{"compound": "HgMo3Te2Se4", "space_group": "P-6m2", "method": "r2SCAN+rVV10", "mass density [g/cm³]": 7.69, "energy relative to competing phases [meV/atom]": 32, "atomization energy per atom [eV/atom]": 3.97}
{"compound": "RbGaS2", "space_group": "C2/c", "method": "r2SCAN+rVV10", "mass density [g/cm³]": 3.28, "atomization energy per atom [eV/atom]": 3.71}
{"compound": "chalcopyrite cadmium tin diphosphide", "method": "DFT-r2SCAN", "mass density [g/cm³]": 4.77, "energy relative to competing phases [meV/atom]": -26, "atomization energy per atom [eV/atom]": 2.95, "expt.": "density = 4.85 g/cm³ (chalcopyrite, 298 K, X-ray)"}
{"compound": "CaY2Te2Br4", "space_group": "No. 12", "method": "r2SCAN+rVV10", "mass density [g/cm³]": 4.26, "energy relative to competing phases [meV/atom]": 26, "atomization energy per atom [eV/atom]": 4.42}
{"compound": "Ti2AuN", "space_group": "No. 194", "method": "DFT-r2SCAN", "mass density [g/cm³]": 9.55, "atomization energy per atom [eV/atom]": 5.62, "DOS at the Fermi level [per eV per atom]": 0.37}
{"compound": "rocksalt barium monoselenide", "system": "ε_[110] = -1.5%, uniaxial", "method": "DFT-PBEsol", "mass density [g/cm³]": 5.125, "⟨d_NN⟩ [Å]": 3.268, "minimum first-shell distance around Ba [Å]": 3.268, "first-shell Ba bond distance (max.) [Å]": 3.282, "avg. transverse strain ε_T [%]": 0.458, "expt.": "unstrained BaSe (cubic, Fm-3m): density = 5.02 g/cm³ (298 K)"}
{"compound": "NaBiO3", "space_group": "Fd-3m", "method": "DFT-r2SCAN", "mass density [g/cm³]": 6.01, "energy relative to competing phases [meV/atom]": 70, "atomization energy per atom [eV/atom]": 3.58, "expt.": "NaBiO3 (R-3): density = 6.5 g/cm³ (given as relative density)"}
{"compound": "TiO(SO4)", "space_group": "Pnma", "method": "DFT-r2SCAN", "mass density [g/cm³]": 3.12, "energy relative to competing phases [meV/atom]": 22, "atomization energy per atom [eV/atom]": 5.32, "expt.": "TiO(SO4) (phase not stated): density = 2.96 g/cm³"}
{"compound": "Ag3AuS2", "space_group": "No. 214", "method": "DFT-r2SCAN", "mass density [g/cm³]": 8.32, "atomization energy per atom [eV/atom]": 3.12, "expt.": "Ag3AuS2 (uytenbogaardtite, R-3c): density = 8.45 g/cm³ (calculated from cell, X-ray)"}
{"compound": "SrPd2Si2", "space_group": "No. 139", "method": "DFT-PBEsol", "mass density [g/cm³]": 6.536, "⟨d_NN⟩ [Å]": 2.624, "unit cell dimension a [Å]": 4.267, "lattice parameter c [Å]": 9.952, "mean distance between the palladium site and the 4 closest atoms [Å]": 2.462, "expt.": "a = 4.31, c = 9.876 Å (X-ray powder diffraction)"}
{"compound": "BaCo2Al6Si3", "space_group": "No. 191", "method": "DFT-r2SCAN", "mass density [g/cm³]": 4.17, "atomization energy per atom [eV/atom]": 4.24, "DOS at the Fermi level [per eV per atom]": 0.37}
{"compound": "RuO(PO4)", "space_group": "No. 15", "method": "DFT-r2SCAN", "mass density [g/cm³]": 4.17, "energy relative to competing phases [meV/atom]": -25, "atomization energy per atom [eV/atom]": 5.08}
{"compound": "CsBeBr3", "space_group": "No. 71", "method": "r2SCAN+rVV10", "mass density [g/cm³]": 3.97, "energy relative to competing phases [meV/atom]": -4, "atomization energy per atom [eV/atom]": 3.40}
{"compound": "MgSnF4", "space_group": "No. 5", "method": "r2SCAN+rVV10", "mass density [g/cm³]": 4.42, "energy relative to competing phases [meV/atom]": 42, "atomization energy per atom [eV/atom]": 4.59}
{"compound": "WMoB2", "space_group": "No. 38", "method": "DFT-r2SCAN", "mass density [g/cm³]": 12.13, "energy relative to competing phases [meV/atom]": 13, "atomization energy per atom [eV/atom]": 6.94, "DOS at the Fermi level [per eV per atom]": 0.40}
{"compound": "Ca2CoRuO6", "space_group": "No. 148", "method": "r2SCAN+rVV10", "mass density [g/cm³]": 5.25, "energy relative to competing phases [meV/atom]": 25, "atomization energy per atom [eV/atom]": 5.45}